We ran r2SCAN on Ti3NiIr2In2Al (space group Amm2) and found that its average Bader volume of Ti is 10.2 Å3, its average Bader volume of Ni is 18.1 Å3, its average Bader volume of Ir is 25.1 Å3, its average Bader volume of In is 18.4 Å3 and its average Bader volume of Al is 7.2 Å3.
When Li2CeUF8 (space group I-4) is calculated with r2SCAN+U, the unsigned on-site spin magnetic moment (Ce, w/ SOC) is 0.96 μB, the unsigned on-site spin magnetic moment (U, w/ SOC) is 2.41 μB and the total spin magnetic moment with spin-orbit coupling is 3.89 μB per formula unit.
We ran Boltzmann equation in r2SCAN+U on Rb2Ni2(SO4)3 (space group P213) (temperature: 300) (remark: without scattering by spins) and found that its directionally averaged κ_L at room temperature (BTE, r2SCAN+U) is 1.26 W/mK and its lowest directional κ_L at room temperature (r2SCAN+U, phonon BTE) is 1.26 W/mK.
We ran r2SCAN+rVV10 on PtSeS (space group R-3m) and found that its energy of exfoliation is 20.0 meV/Å^2, its per-atom exfoliation energy is 75 meV per atom, its exfoliation energy from a more stable stacking is 22.2 meV/Å^2 and its ΔV_vac across the monolayer is 0.74 eV.
We ran HSE06+SOC on mobile holes (h⁺) in SrHfO3 (space group P4/mbm) and found that its thermopower at 600 K for a doping level of 1e+18 cm⁻³ is 763 μV/K, its thermopower at 600 K for a doping level of 1e+19 cm⁻³ is 565 μV/K, its thermopower at 600 K for a doping level of 1e+20 cm⁻³ is 369 μV/K and its thermopower at 600 K for a doping level of 1e+21 cm⁻³ is 191 μV/K.
When Cs2LiAgThO4 (space group Cm) is calculated with HSE06, the minimum optical phonon frequency ω_min at the Γ point (imaginary modes negative) is 44.67 cm-1.
When HfTa2N2 (space group R-3m) is calculated with r2SCAN, the magnetic moment per atom is 0.00 μB per atom.
Experimentally, WAl5 (δ, hexagonal MoAl5-type) has a density of 5.71 g/cm³ (X-ray). When WAl5 (space group P6_322) is calculated with r2SCAN, the shear modulus μ is 111 GPa, the tensile modulus is 264 GPa, the Poisson ratio (ν) is 0.19, the density is 5.84 g/cm^3, the inverse volume compressibility is 140 GPa and the universal anisotropy index A^U is 0.04.
Experiment gives ZnCN2 (I-42d) at ambient pressure a volume of 13.16 Å³/atom (293 K, diffraction). When ZnCN2 (space group I-42d) (at 2 GPa) is calculated with PBEsol, the volume per atom is 12.6 Å³ per atom.
We ran r2SCAN on La4Sn2N (space group I4/mmm) and found that its Drude plasma energy ħΩ_p is 2.22 eV, its √⟨v_F²⟩ is 2.98 ×10⁵ m/s, its bulk resistivity × electron mean free path is 31.9 ×10⁻¹⁶ Ω m², its min. plasma freq. is 2.20 eV, its ħω_p (max) is 2.23 eV and its product of resistivity and electron mean free path along the most favourable axis is 30.3 ×10⁻¹⁶ Ω m².
When Cs5P2I (space group I4/mcm) is calculated with r2SCAN+rVV10, the mean Bader charge on cesium atoms is 0.68 e, the mean Bader charge on phosphorus atoms is -1.30 e and the mean Bader charge on iodine atoms is -0.82 e.
We ran optB88-vdW+SOC on UOsGa5 (space group P4/mmm) and found that its magnetic moment per atom is 0.00 μB per atom.
When YVF6 (space group Fm-3m) is calculated with r2SCAN+U (remark: has imaginary modes), the frequency of the most unstable phonon mode is -23 cm-1, the highest phonon frequency ω_max is 655 cm-1 and the ω_LO,max at Γ is 649 cm-1.
When SrRh6Sn3As (space group P-6m2) is calculated with r2SCAN, the theoretical band gap is 0.00 eV.
When Fe2CoGa (space group P4/mmm) is calculated with PBEsol+DMFT, the maximum dynamically screened moment of a d shell in the paramagnetic state is 2.030 μB and the largest instantaneous d-electron local moment is 2.441 μB.
We ran r2SCAN+rVV10 shifted to the HSE06 gap on V2Te3 (space group C2/m) and found that its b-axis refractive index at 589 nm is 3.92, its principal refractive index at 589 nm (axis inclined 48° to c) is 3.67 and its refractive index at 589 nm in a direction 14° from the a axis is 3.69.
When a (010)-oriented CrB-type HfNi surface (Hf-terminated, with Ni beneath) is calculated with r2SCAN, the half the trace of the surface stress tensor (tensile positive) is 2.0 N/m.
When Sr2TcO4 (space group I4/mmm) is calculated with r2SCAN, the vibrational Helmholtz free energy at 50 K is 55 meV per atom, the vibrational Helmholtz free energy at 100 K is 53 meV per atom, the vibrational Helmholtz free energy at 200 K is 41 meV per atom, the vibrational Helmholtz free energy at 298 K is 21 meV per atom, the vibrational Helmholtz free energy at 600 K is -80 meV per atom and the vibrational Helmholtz free energy at 1000 K is -270 meV per atom.
We ran r2SCAN on Y2MnInC (space group P4/mmm) and found that its average interband dielectric loss factor ε″ over the 800–2500 nm band is 18.
We ran GLLB-SC on ZrGe3Si2N8 (space group R-3m) and found that its theoretical band gap is 2.79 eV.
We ran r2SCAN+rVV10 on RuPoBr6 (space group P2/c) (remark: the magnetic order is undecided) and found that its magnetic moment per atom is 0.08 μB per atom.
When NiRhF6 (space group R-3) (+2.4% biaxial strain in the (0001) plane) is calculated with r2SCAN, the lattice strain perpendicular to the (0001) planes is -1.752 %.
We ran r2SCAN on C40 VSi2 (space group P6_422) and found that its average interband dielectric loss factor ε″ over the 800–2500 nm band is 16.
We ran AM05 on Y2Ag4In3 (space group P-3m1) and found that its electronic density of states near the Fermi level (within about 0.2 eV) is 0.339 states/eV per atom.